Calculated properties

[PBEsol+DMFT] cubic BaFeO3 [Pm-3m], uniaxial [001] strain of +2.4%, laterally clamped: maximum long-time d-shell magnetic moment in the paramagnetic phase = 3.842 μ_B, largest instantaneous d-shell magnetic moment = 3.994 μ_B
[r²SCAN] Sr2Pd3Ge4Si [P-4m2]: Fermi-level DOS projected onto Sr 4d orbitals (per eV per Sr atom) = 0.32, Fermi-level DOS projected onto Pd 4d orbitals (per eV per Pd atom) = 0.23, Fermi-level DOS projected onto Ge 4s orbitals (per eV per Ge atom) = 0.060, Fermi-level DOS projected onto Ge 4p orbitals (per eV per Ge atom) = 0.41, Fermi-level DOS projected onto Si 3p orbitals (per eV per Si atom) = 0.18
[r²SCAN] α-Ta5Si3: stiffness coefficient c11 = 441 GPa, stiffness coefficient c12 = 117 GPa, stiffness coefficient c13 = 142 GPa, stiffness coefficient c33 = 391 GPa, stiffness coefficient c44 = 152 GPa, stiffness coefficient c66 = 137 GPa
[r2SCAN shifted to the HSE06 gap] HgCdZnF6 [P-31c]: refractive index perpendicular to the c axis at 589 nm = 1.64, refractive index nc at 589 nm = 1.59
[r2SCAN+rVV10] B3AsSe2 [P3m1]: magnetic moment = 0.0 μ_B/atom
[HSE06] Li2AuPS4 [I-4]: theoretical min. direct gap = 3.07 eV, theoretical band gap with SOC = 3.01 eV, theoretical minimum direct band gap with spin-orbit coupling = 3.01 eV
[HSE06+D3] brookite (TiO2): ΔHf = -3.2 eV atom⁻¹ [observed: formation enthalpy -941.8 kJ/mol (brookite, 298 K)]
[r²SCAN] MgPd4GaAl2 [R-3m]: 3p-projected electron count per Al site in the occupied bands = 2.3, barycentre of the filled part of the Al 3p band referenced to the Fermi energy = -3.84 eV
[HSE06] MgNa2SnS4 [P-42m]: electron effective mass m* = 0.32 mₑ
[r2SCAN+rVV10] C2H12F6N2O6P2U2 [P-1]: electric field gradient Vzz at P = -1.87 ×10²¹ V/m², EFG asymmetry parameter η at the P site = 0.17
[r²SCAN] CaHf15O31 [P1]: shortest Hf–O distance = 1.96 Å, shortest Ca–O distance = 2.18 Å
[r2SCAN with spin–orbit coupling] Li3BiI6 [C2]: valence-band spin-splitting energy = 16 meV, conduction-band spin splitting = 28 meV
[r²SCAN] Ca5MgIn4 [P4/mmm]: average Ca Bader charge = 1.29 e, average Mg Bader charge = -0.86 e, average In Bader charge = -1.39 e
[r2SCAN with spin–orbit coupling] Ba4ZrTi3O12 [I4mm], n-type carriers: Seebeck coefficient at 600 K and a carrier concentration of 1e+18 cm⁻³ = -625 μV/K, Seebeck coefficient at 600 K and a carrier concentration of 1e+19 cm⁻³ = -428 μV/K, Seebeck coefficient at 600 K and a carrier concentration of 1e+20 cm⁻³ = -239 μV/K, Seebeck coefficient at 600 K and a carrier concentration of 1e+21 cm⁻³ = -104 μV/K
[PBEsol ΔSCF, scaled to measurement] LiYGaPN4 [I-4]: estimated energy of the first Ce³⁺ 4f–5d absorption band = 2.86 eV
[r2SCAN+U+rVV10] Ag2Cu(SeO3)2 [C2/m]: electric field gradient Vzz at Se = -34.7 ×10²¹ V/m², EFG asymmetry parameter η at the Se site = 0.11
[LAK] Ru3As2 [P-3m1]: D(E) averaged from about 0.4 eV below to about 0.4 eV above EF = 0.624 states/eV per atom
[r²SCAN] RbH2PO3Se [Cm]: V/N = 16 A^3/atom
[HSE06] Sr3CeFe2O9 [P-3m1]: largest sphere-integrated Fe moment magnitude = 3.51 μ_B
[r²SCAN] NaTlO2 [R-3m]: electron Fröhlich coupling constant = 1.10, polaron binding energy E_pol (electron) = 63 meV, polaron mass for electrons = 0.32 mₑ, hole polaron coupling constant (Froehlich alpha) = 3.29, Eb (hole polaron) = 193 meV, hole-polaron mass m_pol = 5.9 mₑ
[r²SCAN] CuAu6In [P4/mmm]: unscreened Drude plasma frequency ħω_p = 7.90 eV, smallest eigenvalue of the unscreened plasma frequency tensor = 7.78 eV, quasi-static Q_LSPR (−ε1/ε2) at 633 nm = 2.3, solar-weighted absorptance of an optically thick sample = 22 %, visible light transmission (VLT) through a 10 nm film = 46 %, hyperbolic bandwidth = 0.00 eV
[r²SCAN] Li6MoN4 [P42/nmc]: static dielectric constant ε0 = 10
[r²SCAN] SrPtCuAl5 [Imm2]: Re εr at 633 nm wavelength = 1.6, imaginary part of the dielectric constant at a wavelength of 633 nm = 25
[r²SCAN] Fr3RbTe2O8 [P-3m1]: V/N = 24 A^3/atom